crystal, symmetry, functional, remark, result, experiment
Cu3Al with Bi substituted for 2 of the 6 Al atoms, -, DFT-r2SCAN, it fails the test of stability, relative volume change upon formation from the pure elements -7.28 %; ΔHf -0.0287 eV/atom; E_hull (compound itself excluded from the hull) 0.10 eV/atom, -
Y2NiSe, No. 63, DFT-r2SCAN, -, energy above hull (E_hull) 46 meV/atom; energy of cohesion 5.04 eV atom⁻¹; D(EF) 0.76 per eV per atom; bare linear specific-heat coefficient γb 7.12 mJ/(mol K²); crystal density 5.89 g/cm^3, -
ScOsGe2, Pbam, DFT-r2SCAN, -, energy above hull (E_hull) 0.0 meV/atom; energy of cohesion 5.53 eV atom⁻¹; D(EF) 0.36 per eV per atom; bare linear specific-heat coefficient γb 3.40 mJ/(mol K²); crystal density 9.63 g/cm^3; formation energy with SOC -0.547 eV atom⁻¹, -
Ba3Pd4Ag2, No. 12, DFT-r2SCAN, -, energy above hull (E_hull) 52 meV/atom; energy of cohesion 3.62 eV atom⁻¹; D(EF) 0.44 per eV per atom; bare linear specific-heat coefficient γb 9.36 mJ/(mol K²); crystal density 7.51 g/cm^3, -
SrAlSbO4, No. 2, "PET-MAD, harmonic, on a structure that the potential relaxed and DFT didn't", -, "ω_upper/ω_lower of the lowest phonon gap (MLIP, 1 if none) 1; MLIP zero-point energy E_ZPE 65.4 meV/atom; MLIP vibrational entropy S_vib at 298 K 151.9 J/(mol K)", -
Sr2Pd4GeSb3, P-4m2, DFT-r2SCAN, -, energy above hull (E_hull) 6 meV/atom; energy of cohesion 3.95 eV atom⁻¹; D(EF) 0.52 per eV per atom; bare linear specific-heat coefficient γb 12.4 mJ/(mol K²); crystal density 7.66 g/cm^3; formation energy with SOC -0.794 eV atom⁻¹, -
Ga2Se5, No. 18, "r2SCAN+rVV10, harmonic", -, "first phonon band gap edge ratio from r2SCAN (upper/lower, 1 when there is no gap) 1.19; phonon zero-point energy computed with the r2SCAN functional 28.3 meV/atom; S_vib(298 K, r2SCAN) 260.4 J/(mol K)", -
La2MnCuN, No. 123, DFT-r2SCAN, -, energy above hull (E_hull) 50 meV/atom; energy of cohesion 4.60 eV atom⁻¹; D(EF) 0.75 per eV per atom; bare linear specific-heat coefficient γb 8.80 mJ/(mol K²); crystal density 6.58 g/cm^3, -
η2-CuAl, -, DFT-r2SCAN, -, equilibrium volume at room temperature 13.88 Å3/atom; mass density at room temperature 5.41 g/cm^3; static-lattice bulk modulus 126 GPa; K(T = 0 K) 123 GPa; K(T = 300 K) 119 GPa; Cp at room temperature 46.6 J/(mol K), "volume = 14.03 Å³/atom (diffraction), density = 5.31 g/cm³ (η), heat capacity = 48.2 J/(mol K) (298 K)"
SrGa2Se2S2, No. 66, r2SCAN+rVV10, -, S_vib at 50 K 29.4 J/(mol K); S_vib at 100 K 84.7 J/(mol K); S_vib at 200 K 174.3 J/(mol K); S_vib at 298 K 236.6 J/(mol K); S_vib at 600 K 353.5 J/(mol K); S_vib at 1000 K 441.7 J/(mol K), -
Ni7Pt5, No. 1, DFT-r2SCAN, -, energy above hull (E_hull) 39 meV/atom; energy of cohesion 5.16 eV atom⁻¹; D(EF) 0.79 per eV per atom; bare linear specific-heat coefficient γb 22.4 mJ/(mol K²); crystal density 14.91 g/cm^3; formation energy with SOC -0.073 eV atom⁻¹, -
HfMnSi, No. 129, DFT-r2SCAN, -, energy above hull (E_hull) 40 meV/atom; energy of cohesion 5.44 eV atom⁻¹; D(EF) 0.52 per eV per atom; bare linear specific-heat coefficient γb 3.69 mJ/(mol K²); crystal density 9.37 g/cm^3; formation energy with SOC -0.686 eV atom⁻¹, -
FeCu2Al3, No. 65, DFT-r2SCAN, -, energy above hull (E_hull) 9 meV/atom; energy of cohesion 4.12 eV atom⁻¹; D(EF) 0.25 per eV per atom; bare linear specific-heat coefficient γb 3.54 mJ/(mol K²); crystal density 5.80 g/cm^3, -
Ba2MgIrO6, Fm-3m, DFT-r2SCAN, -, S_vib at 50 K 15 J/(mol K); S_vib at 100 K 59 J/(mol K); S_vib at 200 K 147 J/(mol K); S_vib at 298 K 221 J/(mol K); S_vib at 600 K 375 J/(mol K); S_vib at 1000 K 497 J/(mol K), -
LaTi2B2, No. 139, PBEsol+DMFT, -, Sommerfeld coefficient γ 11.395 mJ/(mol K²), -
La4RhGe, C2/c, DFT-r2SCAN, -, energy above hull (E_hull) 78 meV/atom; energy of cohesion 4.80 eV atom⁻¹; D(EF) 0.73 per eV per atom; bare linear specific-heat coefficient γb 10.32 mJ/(mol K²); crystal density 6.89 g/cm^3, -